First-principles data

When the (010) surface of Na5InO4 [Pmmn] (15.2 Å thick layer) is calculated with r2SCAN+D4, the surface ionization energy is 3.7 eV. When ZnTa2O6 [C2/m] is calculated with DFT (r2SCAN) (remark: has imaginary modes), the phonon ω_min (imaginary modes negative) is -114 cm⁻¹, the highest lattice vibrational frequency is 901 cm⁻¹ and the ω_LO,max at Γ is 901 cm⁻¹. When C12H8AgN5O3 (C2) at ambient pressure is measured, the volume is 11.46 Å³/atom (293 K, diffraction). When C12H8AgN5O3 [C2] (under an applied pressure of 6 GPa) is calculated with HSE06+D3, the average volume per atom is 9 Å³ per atom. We ran r2SCAN shifted to the HSE06 gap on CsVO(SO4)2 [P21/c] and found that its n(589 nm) at 28° from c is 1.76, its n(589 nm) at 54° from the a axis is 1.84 and its index of refraction along b at a wavelength of 589 nm is 1.84.